Computed values

Q: What does r2SCAN+D4 give for CuI in P3m1?
A: The crystal density is 5.96 g cm⁻³ and the E_hull (compound itself excluded from the hull) is 18 meV per atom.
When CuI (cubic, F-43m) is measured, the density is 5.62 g/cm³.

Task: estimate the HSE06 hybrid DFT result for CdSiN2 in Pmc21.
Answer: net magnetic moment μ 0.00 μB per atom

Task: estimate the r2SCAN meta-GGA result for Pt₄Sb₂Te₂Cl in P2/m.
Answer: atomic volume 27.1 A^3/atom

Task: estimate the r2SCAN meta-GGA result for Pt₂Si in I4/mmm.
Answer: spectral bandwidth of optical hyperbolicity 0.00 eV, metric chroma (C*) 4, L* value 82, a* 1, colour coordinate b* 3 and minimum plasma frequency over polarization directions 6.19 eV

Q: What does r2SCAN meta-GGA give for rhombohedral Cr₂S₃ in R-3?
A: The net magnetic moment μ is 0.00 μB per atom.

Task: estimate the DFT (PBE) result for TiSiC₂ in P-4m2.
Answer: frequency of the lowest Γ-point optical mode (negative values denote imaginary frequencies) 265.7 1/cm

Task: estimate the r2SCAN+U fit to orders result for NiCoF6 in R-3.
Answer: spin-wave bandwidth (total-energy mapping method) 90 meV and Weiss constant from a fit to ordered spin states 149 K

Q: What does Boltzmann equation in PET-MAD, on a structure that the potential relaxed and DFT didn't give for Cs2NaPO4 in P21/m (temperature: 300)?
A: The direction-averaged lattice thermal conductivity at 300 K from the phonon BTE with a machine-learning interatomic potential is 0.93 W/m·K, the κL along the highest-κL direction (BTE, MLIP, 300 K) is 1.11 W/m·K, the lattice thermal conductivity along the least conductive direction at 300 K (BTE, machine-learned potential) is 0.72 W/m·K, the ratio of κL along the most conductive direction to that along the least conductive at 300 K (Boltzmann transport, ML interatomic potential) is 1.54, the κL,avg (300 K, isotopically pure, BTE, MLIP) is 0.93 W/m·K and the avg. phonon linewidth/frequency (300 K, BTE, ML potential) is 5.3 %.

Task: estimate the r2SCAN meta-GGA result for stannite Cu2MnSnSe4 in I-42m.
Answer: atomic volume 23.7 A^3/atom

Task: estimate the r2SCAN meta-GGA result for NaAlS₂ in Cc.
Answer: electronic part of the relative permittivity (εel) 3.90

Q: What does HSEsol give for CsTaSe₃ in P6₃/mmc?
A: The calculated electronic band gap is 0.00 eV.

Q: What does r2SCAN meta-GGA give for Ho2MgGe2 in P4/mbm (remark: 4f moments left out)?
A: The net magnetic moment μ is 0.00 μB per atom.

Task: estimate the DFT (PBE) result for SnSi₃ in P3m1.
Answer: atomic volume 23.9 A^3/atom

Task: estimate the r2SCAN meta-GGA result for Lu4Rh7As6 in Im-3m.
Answer: crystal density 10.97 g cm⁻³, cohesive energy of the solid 5.34 eV per atom and density of states at the Fermi level 0.39 per eV per atom

Task: estimate the SCAN result for rock-salt ZnO in Fm-3m.
Answer: atomic volume 9.7 A^3/atom
In experiments on ZnO (P63mc), the volume is 11.90 Å³/atom (293 K, diffraction).

Q: What does r2SCAN meta-GGA give for ScHf3BN3 in Pm-3m?
A: The atomic volume is 12.1 A^3/atom.

Q: What does PBE+D3(BJ) give for AlBAs₂ in P-4m2 (-0.5% uniaxial strain along [100])?
A: The atomic volume is 17.9 A^3/atom.

Q: What does r2SCAN meta-GGA give for body-centered tetragonal In?
A: The electronic density of states near the Fermi level (within about 0.2 eV) is 0.413 states/eV per atom, the ⟨vF⟩ is 16.00 10⁵ m/s, the elastic constant C11 is 47.86 GPa, the elastic constant C12 is 39.05 GPa, the elastic constant C13 is 39.20 GPa and the elastic constant C33 is 47.68 GPa.
Measurements on it find a C11 of 44.5 GPa (single crystal, 293 K), a C12 of 39.5 GPa (single crystal, 293 K), a C13 of 41.5 GPa (body-centered tetragonal, single crystal, 298 K, adiabatic) and a C33 of 44.9 GPa (tetragonal, single crystal).

Task: estimate the r2SCAN meta-GGA result for PoCl₄ in I4₁/amd.
Answer: E_f -0.77 eV per atom

Task: estimate the DFT (PBEsol) result for TaGa3 in I4/mmm.
Answer: intrinsic resistivity at 300 K 27.6 micro-ohm cm

Q: What does r2SCAN meta-GGA give for Mn₂VS₃ in P6₃/mcm?
A: The net magnetic moment μ is 0.00 μB per atom.

Q: What does PET-MAD-S 1.6+D3(BJ) (machine-learned potential) give for MgHgS₂ in P-4m2 (remark: without LO-TO splitting)?
A: The highest Γ-point phonon frequency is 359 1/cm.

Task: estimate the HSE06 hybrid DFT result for KGeClF2 in P21/m.
Answer: calculated Eg^dir 4.54 eV

Task: estimate the r2SCAN+D3(BJ) result for Lu₄Ti₃O₁₂ in R-3.
Answer: atomic volume 10.9 A^3/atom